CsCl-type NdTl was studied in r2SCAN, where its heat capacity at constant volume (50 K) equals 34.6 J/(mol K), its heat capacity at constant volume (100 K) equals 45.0 J/(mol K), its heat capacity at constant volume (200 K) equals 48.6 J/(mol K), its heat capacity at constant volume (298 K) equals 49.2 J/(mol K), its heat capacity at constant volume (600 K) equals 49.8 J/(mol K) and its heat capacity at constant volume (1000 K) equals 49.8 J/(mol K).

Within PBEsol+DMFT, VB2 (R-3m, #166) (uniaxial strain ∥ [0001]: +0.8%) is found to have an electronic specific heat coefficient of 1.272 mJ/(mol K²). In experiments on VB2 (P6/mmm), the Sommerfeld coefficient is 3.99 mJ/(mol K²) (from the heat capacity, on a strongly textured, nearly single-crystalline sample).

GdIr3B2 (P6/mmm, #191) was studied in r2SCAN, where its E above hull equals 10 meV atom⁻¹, its cohesive energy of the solid equals 7.03 eV atom⁻¹, its total density of states (TDOS) at EF equals 0.14 per eV per atom, its Sommerfeld parameter γ from the bare DOS at EF equals 2.04 mJ/(mol K²), its mass density equals 15.62 g/cm³ and its heat of formation with spin-orbit effects included equals -0.718 eV atom⁻¹.

alpha-Bi2O3 (P21/c) was studied in r2SCAN, where its heat capacity at constant volume (50 K) equals 33.0 J/(mol K), its heat capacity at constant volume (100 K) equals 60.5 J/(mol K), its heat capacity at constant volume (200 K) equals 93.0 J/(mol K), its heat capacity at constant volume (298 K) equals 107.0 J/(mol K), its heat capacity at constant volume (600 K) equals 119.5 J/(mol K) and its heat capacity at constant volume (1000 K) equals 123.0 J/(mol K). As measured, it has a heat capacity of 114 J/(mol K) (298.15 K, evaluated compilation).

MgAl3NOF12 (R3m, #160) was studied in a learned potential, harmonic, on a structure that the potential relaxed and DFT didn't, where its ω_upper/ω_lower of the lowest phonon gap (MLIP, 1 if none) equals 3.01, its ZPE (MLIP) equals 72.0 meV atom⁻¹ and its vibrational entropy at 298 K from a machine-learning potential equals 362 J/(mol K).

Within r2SCAN, BaSr2BiO6 (P2_1/c, #14) is found to have an E above hull of 123 meV atom⁻¹, a cohesive energy of the solid of 4.64 eV atom⁻¹, a total density of states (TDOS) at EF of 0.28 per eV per atom, a Sommerfeld parameter γ from the bare DOS at EF of 6.6 mJ/(mol K²), a mass density of 6.00 g/cm³ and a heat of formation with spin-orbit effects included of -2.095 eV atom⁻¹.

Within PET-MAD, harmonic, on a structure that the potential relaxed and DFT didn't, Ir3BSb (P-1, #2) is found to have an ω_upper/ω_lower of the lowest phonon gap (MLIP, 1 if none) of 1.05, a ZPE (MLIP) of 41.7 meV atom⁻¹ and a vibrational entropy at 298 K from a machine-learning potential of 154.5 J/(mol K).

Within r2SCAN, CaTa4O8 (Cm, #8) is found to have an E above hull of 0.0 meV atom⁻¹, a cohesive energy of the solid of 7.32 eV atom⁻¹, a total density of states (TDOS) at EF of 0.12 per eV per atom, a Sommerfeld parameter γ from the bare DOS at EF of 3.6 mJ/(mol K²), a mass density of 9.35 g/cm³ and a heat of formation with spin-orbit effects included of -2.963 eV atom⁻¹.

Y2Cu3Au (Fmmm, #69) was studied in r2SCAN, where its E above hull equals 47 meV atom⁻¹, its cohesive energy of the solid equals 4.31 eV atom⁻¹, its total density of states (TDOS) at EF equals 0.52 per eV per atom, its Sommerfeld parameter γ from the bare DOS at EF equals 7.32 mJ/(mol K²), its mass density equals 8.18 g/cm³ and its heat of formation with spin-orbit effects included equals -0.433 eV atom⁻¹.

Ag7Al (Fm-3m, #225) was studied in r2SCAN, where its E above hull equals 20 meV atom⁻¹, its cohesive energy of the solid equals 2.98 eV atom⁻¹, its total density of states (TDOS) at EF equals 0.24 per eV per atom, its Sommerfeld parameter γ from the bare DOS at EF equals 4.40 mJ/(mol K²) and its mass density equals 9.56 g/cm³.

Within r2SCAN, Co2RhGa4 (I4/mmm, #139) is found to have an E above hull of 64 meV atom⁻¹, a cohesive energy of the solid of 4.05 eV atom⁻¹, a total density of states (TDOS) at EF of 0.37 per eV per atom, a Sommerfeld parameter γ from the bare DOS at EF of 6.02 mJ/(mol K²) and a mass density of 8.58 g/cm³.

Within r²SCAN+rVV10, glassy Se-Si (49 at.% Si, balance Se) (remark: a learned potential made the glass) is found to have a S_vib at T = 300 K of 3.70 k_B per atom and a vibrational zero-point energy of 44.2 meV atom⁻¹.

RaN2 (C2/c) was studied in r2SCAN, where its heat capacity at constant volume (50 K) equals 20.1 J/(mol K), its heat capacity at constant volume (100 K) equals 37.5 J/(mol K), its heat capacity at constant volume (200 K) equals 55.2 J/(mol K), its heat capacity at constant volume (298 K) equals 61.2 J/(mol K), its heat capacity at constant volume (600 K) equals 68.4 J/(mol K) and its heat capacity at constant volume (1000 K) equals 71.7 J/(mol K).

Nb4V2Si5 (Ibam, #72) was studied in r²SCAN+DMFT at 600 K with a fixed double counting, where its smaller of the magnetic-ion shares of the valence and conduction band edge states in DMFT, taken as 0 when no gap exists or a wide band sets it equals 0.00 % and its electronic heat capacity coefficient by DMFT equals 16.8 mJ/(mol K²).

Within r²SCAN+rVV10, La3AsP2 (I4/mmm, #139) is found to have an E above hull of 5 meV atom⁻¹, a cohesive energy of the solid of 5.63 eV atom⁻¹, a total density of states (TDOS) at EF of 0.019 per eV per atom, a Sommerfeld parameter γ from the bare DOS at EF of 0.24 mJ/(mol K²) and a mass density of 5.42 g/cm³.

Na2BeF4 (Ama2, #40) (element: Na) was studied in a learned potential, harmonic, on a structure that the potential relaxed and DFT didn't, where its ω_upper/ω_lower of the lowest phonon gap (MLIP, 1 if none) equals 1.12, its ZPE (MLIP) equals 61.3 meV atom⁻¹, its vibrational entropy at 298 K from a machine-learning potential equals 163.8 J/(mol K) and its centroid of the Na partial VDOS from a machine-learned force field (MLFF) equals 192 cm⁻¹.